formula  symmetry  system  observed  functional  remark  result
TbIrSi3  I4mm, no. 107  -  -  DFT-r2SCAN  -  interband ε2 (3 eV) 18; interband ε2 (5 eV) 8.1
LaScSn  I4/mmm, no. 139  -  -  DFT-r2SCAN  -  states at the Fermi level 0.55 per eV per atom
TlPb6BiNiSi6O21  R32  -  -  DFT-r2SCAN  -  volume 14.7 Å³ per atom
La2NiMnO6(010) surface  P2_1/c, no. 14  2 O termination above La2NiMnO2, from the bulk band edges  -  DFT-HSE06  -  surface ionization energy 6.50 eV
HfO2  P42/nmc  +2.4% biaxial strain in the (100) plane, other dimensions held  unstrained HfO2 (phase not stated): band gap = 5.8 eV  DFT-HSE06  -  theoretical band gap 6.29 eV
CO2  P42/mnm  at 4 GPa  CO2 (Pa-3) at ambient pressure: volume = 14.82 Å³/atom (150 K, diffraction)  DFT (LDA)  -  volume 10.5 Å³ per atom
Ba2LaSbO6  R-3  -  -  DFT-HSE06  -  formation energy -2.67 eV per atom
Ni5Pd12Pt  C2/m, no. 12  -  -  DFT-r2SCAN  -  states at Fermi level with spin-orbit coupling 0.78 per eV per atom
Sc2TaRu3  Cmmm  -  -  DFT-r2SCAN  -  plasma frequency 5.09 eV; rms Fermi velocity 7.51 ×10⁵ m/s; resistivity times mean free path 14.9 ×10⁻¹⁶ Ω m²; lowest plasma frequency 4.97 eV; highest plasma frequency 5.24 eV; resistivity times mean free path along best axis 13.9 ×10⁻¹⁶ Ω m²
mackinawite (FeS)  P4/nmm, no. 129  neutral S vacancy, under sulfur-rich conditions  -  r2SCAN+rVV10  -  formation energy 3.86 eV
IrPd2Pt3  C2/m, no. 12  -  -  DFT-r2SCAN  -  reflectance (450 nm) 73 %; reflectance (550 nm) 77 %; reflectance (633 nm) 79 %; reflectance (650 nm) 80 %
monoclinic Ta2Se3(10-1)/ferroelectric orthorhombic HfO2(100)  -  -  -  r2SCAN+rVV10 with HSE06 band edges  this method failed a lab check: a barrier's change between two metals on one substrate  electron barrier 2.35 eV; hole barrier 3.69 eV